| Formula | Symmetry | Case | observed | Method | Remark | Result |
|---|---|---|---|---|---|---|
| PdIn | Pm-3m | - | - | SevenNet-0 (machine-learned potential) | - | arithmetic mean of the Voigt and Reuss shear moduli 10.59 GPa; Young's modulus (Voigt–Reuss–Hill average) 30.85 GPa; elastic stiffness coefficient c11 120.8 GPa; elastic stiffness coefficient c12 115.7 GPa; elastic stiffness coefficient c44 24.37 GPa; ν (Hill average) 0.456 |
| tetragonal SrCu2Se2 | #139 | - | - | PET-OMAD-S (machine-learned potential) | - | arithmetic mean of the Voigt and Reuss shear moduli 24.22 GPa; Young's modulus (Voigt–Reuss–Hill average) 64.33 GPa; elastic stiffness coefficient c11 117.0 GPa; elastic stiffness coefficient c12 19.45 GPa; elastic stiffness coefficient c13 44.66 GPa; elastic stiffness coefficient c33 111.9 GPa |
| cubic Cs2CaZnBr6 | #225 | - | - | PBE+D3 | - | arithmetic mean of the Voigt and Reuss shear moduli 13.85 GPa; Young's modulus (Voigt–Reuss–Hill average) 35.64 GPa; elastic stiffness coefficient c11 43.50 GPa; elastic stiffness coefficient c12 19.92 GPa; elastic stiffness coefficient c44 15.43 GPa |
| B1 PbTe | - | - | shear modulus 22 GPa (cubic, polycrystal, 293 K), Young's modulus 58 GPa, C11 107.95 GPa (altaite, 298 K), C12 7.7 GPa (single crystal, 298 K, adiabatic), C44 13.43 GPa (rock salt, 300 K) | DFT-LDA | - | arithmetic mean of the Voigt and Reuss shear moduli 29.79 GPa; Young's modulus (Voigt–Reuss–Hill average) 74.39 GPa; elastic stiffness coefficient c11 139.1 GPa; elastic stiffness coefficient c12 4.46 GPa; elastic stiffness coefficient c44 16.02 GPa |
| tetragonal ScAlAs2 | #115 | - | - | PET-MAD-S 1.6 (machine-learned potential) | - | arithmetic mean of the Voigt and Reuss shear moduli 11.59 GPa; Young's modulus (Voigt–Reuss–Hill average) 32.75 GPa; elastic stiffness coefficient c11 99.17 GPa; elastic stiffness coefficient c12 30.90 GPa; elastic stiffness coefficient c13 53.06 GPa; elastic stiffness coefficient c33 99.74 GPa |
| face-centered cubic Pb | - | - | shear modulus 5.59 GPa (cast), Young's modulus 16 GPa (fcc, 298 K), C11 49.5 GPa (at room temperature, on a single crystal), C12 39.2 GPa (single crystal, 293 K, ultrasonic), C44 14.4 GPa (single crystal, 293 K, adiabatic, vibrating rod resonance), Poisson's ratio 0.431 | DFT (PBEsol) | - | arithmetic mean of the Voigt and Reuss shear moduli 12.13 GPa; Young's modulus (Voigt–Reuss–Hill average) 33.48 GPa; elastic stiffness coefficient c11 54.68 GPa; elastic stiffness coefficient c12 42.77 GPa; elastic stiffness coefficient c44 19.45 GPa; ν (Hill average) 0.381 |
| tetragonal InAl2SbAs2 | #119 | - | - | PET-OMAD-S (machine-learned potential) | - | arithmetic mean of the Voigt and Reuss shear moduli 28.92 GPa; Young's modulus (Voigt–Reuss–Hill average) 74.12 GPa; elastic stiffness coefficient c11 103.0 GPa; elastic stiffness coefficient c12 23.21 GPa; elastic stiffness coefficient c13 43.67 GPa; elastic stiffness coefficient c33 82.01 GPa |
| trigonal ordered Hg0.5Cd0.5Se | #156 | - | - | r2SCAN meta-GGA | - | arithmetic mean of the Voigt and Reuss shear moduli 13.81 GPa; Young's modulus (Voigt–Reuss–Hill average) 37.98 GPa; elastic stiffness coefficient c11 70.54 GPa; elastic stiffness coefficient c12 44.43 GPa; elastic stiffness coefficient c13 36.55 GPa |
| monoclinic HfZr2N3 | #8 | - | - | PET-OMAD-S (machine-learned potential) | - | arithmetic mean of the Voigt and Reuss shear moduli 145.8 GPa; Young's modulus (Voigt–Reuss–Hill average) 361.3 GPa; ν (Hill average) 0.239; longitudinal wave speed c_L in a polycrystal 6.649 km s⁻¹; transverse sound velocity v_t of the polycrystalline aggregate 3.895 km s⁻¹; elastic-constant Debye temperature T_D 568.0 K |
| hexagonal ordered Si0.5Ge0.5 | #187 | - | - | DFT (PBEsol) | - | arithmetic mean of the Voigt and Reuss shear moduli 56.08 GPa; Young's modulus (Voigt–Reuss–Hill average) 136.9 GPa; elastic stiffness coefficient c11 167.3 GPa; elastic stiffness coefficient c12 45.87 GPa; elastic stiffness coefficient c13 29.84 GPa |
| diamond (C) | - | external pressure of 3 GPa | C (Fd-3m) at ambient pressure: C12 124 GPa (single crystal, 300 K); C (cubic, Fd-3m) at ambient pressure: C44 577 GPa (single crystal); C (diamond, Fd-3m) at ambient pressure: shear modulus 533.4 GPa (isotropic average), Young's modulus 1000 GPa (type IIa), C11 1076 GPa (single crystal, 293 K, ultrasonic) | DFT (PBEsol) | - | arithmetic mean of the Voigt and Reuss shear moduli 532.2 GPa; Young's modulus (Voigt–Reuss–Hill average) 1153 GPa; elastic stiffness coefficient c11 1084 GPa; elastic stiffness coefficient c12 150.5 GPa; elastic stiffness coefficient c44 580.8 GPa |
| cubic La3LuS4 | #221 | - | - | PET-OMat-S (machine-learned potential) | - | arithmetic mean of the Voigt and Reuss shear moduli 29.23 GPa; Young's modulus (Voigt–Reuss–Hill average) 78.19 GPa; maximum phonon frequency at Γ (simulation cell) 275.4 cm^-1; excess enthalpy over a mechanical mixture of Fm-3m LaS and Fm-3m LuS 65.86 meV per atom; ν (Hill average) 0.337; longitudinal wave speed c_L in a polycrystal 4.381 km s⁻¹ |
| Ge9Si | R3m | - | - | PET-MAD-S 1.6 (machine-learned potential) | - | arithmetic mean of the Voigt and Reuss shear moduli 37.74 GPa; Young's modulus (Voigt–Reuss–Hill average) 94.66 GPa; elastic stiffness coefficient c11 119.6 GPa; elastic stiffness coefficient c12 39.29 GPa; elastic stiffness coefficient c13 33.40 GPa; elastic stiffness coefficient c33 125.7 GPa |
| rocksalt PbSe | #225 | external pressure of 2 GPa | PbSe (Fm-3m) at ambient pressure: Young's modulus 65.2 GPa (300 K, ultrasonic pulse-echo), C11 123.7 GPa (300 K), C44 15.91 GPa (298 K), Poisson's ratio 0.291 (isotropic average of measured elastic constants); PbSe (rock salt, Fm-3m) at ambient pressure: shear modulus 25.3 GPa (ultrasonic sound velocity), C12 19.3 GPa (298 K) | PET-OMAD-S (machine-learned potential) | - | arithmetic mean of the Voigt and Reuss shear moduli 23.04 GPa; Young's modulus (Voigt–Reuss–Hill average) 60.87 GPa; elastic stiffness coefficient c11 147.7 GPa; elastic stiffness coefficient c12 11.11 GPa; elastic stiffness coefficient c44 8.79 GPa; ν (Hill average) 0.321 |
| cubic HfPtSi | #216 | -0.75% equibiaxial strain in (111) | - | DFT (PBEsol) | - | arithmetic mean of the Voigt and Reuss shear moduli 71.30 GPa; Young's modulus (Voigt–Reuss–Hill average) 189.1 GPa; strain energy 2.260 meV per atom; ⟨σ_∥⟩ (tension positive) -2.318 GPa; ν (Hill average) 0.326 |
| tetragonal WNiCuAl | #99 | - | - | EAM (force field) | doubtful: it relaxed to a cell whose proportions differ from the given one's by over 8% | arithmetic mean of the Voigt and Reuss shear moduli 47.88 GPa; Young's modulus (Voigt–Reuss–Hill average) 128.1 GPa; elastic stiffness coefficient c11 172.9 GPa; elastic stiffness coefficient c12 107.9 GPa; elastic stiffness coefficient c13 117.7 GPa; elastic stiffness coefficient c33 150.0 GPa |
| tetragonal CaNi2As2 | #139 | - | - | PET-OMAD-S (machine-learned potential) | - | arithmetic mean of the Voigt and Reuss shear moduli 36.02 GPa; Young's modulus (Voigt–Reuss–Hill average) 95.65 GPa; elastic stiffness coefficient c11 170.7 GPa; elastic stiffness coefficient c12 39.06 GPa; elastic stiffness coefficient c13 69.61 GPa; elastic stiffness coefficient c33 135.0 GPa |
| LiTlGe | F-43m | - | - | PET-OMAD-S (machine-learned potential) | - | arithmetic mean of the Voigt and Reuss shear moduli 21.13 GPa; Young's modulus (Voigt–Reuss–Hill average) 54.25 GPa; elastic stiffness coefficient c11 63.37 GPa; elastic stiffness coefficient c12 31.06 GPa; elastic stiffness coefficient c44 25.28 GPa; ν (Hill average) 0.284 |
| LiPt5 | P6/mmm | - | - | PET-OMAD-S (machine-learned potential) | - | arithmetic mean of the Voigt and Reuss shear moduli 84.74 GPa; Young's modulus (Voigt–Reuss–Hill average) 221.4 GPa; elastic stiffness coefficient c11 272.5 GPa; elastic stiffness coefficient c12 123.5 GPa; elastic stiffness coefficient c13 134.7 GPa; elastic stiffness coefficient c33 423.3 GPa |
| monoclinic Ta4VCr2N7 | #12 | - | - | MACE-MPA-0 (machine-learned potential) | - | arithmetic mean of the Voigt and Reuss shear moduli 60.38 GPa; Young's modulus (Voigt–Reuss–Hill average) 166.6 GPa; ν (Hill average) 0.379; longitudinal wave speed c_L in a polycrystal 5.151 km s⁻¹; transverse sound velocity v_t of the polycrystalline aggregate 2.272 km s⁻¹; elastic-constant Debye temperature T_D 355.5 K |
| cubic CsLiTa2O6 | #225 | external pressure of 2.5 GPa | - | DFT (PBEsol) | - | arithmetic mean of the Voigt and Reuss shear moduli 124.9 GPa; Young's modulus (Voigt–Reuss–Hill average) 313.3 GPa; elastic stiffness coefficient c11 447.4 GPa; elastic stiffness coefficient c12 94.93 GPa; elastic stiffness coefficient c44 98.88 GPa |
| orthorhombic TaCoCu | #74 | - | - | EAM (force field) | - | arithmetic mean of the Voigt and Reuss shear moduli 66.09 GPa; Young's modulus (Voigt–Reuss–Hill average) 176.1 GPa; ν (Hill average) 0.332; longitudinal wave speed c_L in a polycrystal 4.541 km s⁻¹; transverse sound velocity v_t of the polycrystalline aggregate 2.276 km s⁻¹; elastic-constant Debye temperature T_D 321.9 K |
| NbSb2 | C2/m | - | - | PET-OMAD-S (machine-learned potential) | - | arithmetic mean of the Voigt and Reuss shear moduli 65.39 GPa; Young's modulus (Voigt–Reuss–Hill average) 161.2 GPa; ν (Hill average) 0.232; longitudinal wave speed c_L in a polycrystal 4.727 km s⁻¹; transverse sound velocity v_t of the polycrystalline aggregate 2.791 km s⁻¹; elastic-constant Debye temperature T_D 327.6 K |
| SrCoOSe | Cmcm | - | - | SevenNet-l3i5 (machine-learned potential) | - | arithmetic mean of the Voigt and Reuss shear moduli 24.18 GPa; Young's modulus (Voigt–Reuss–Hill average) 61.25 GPa |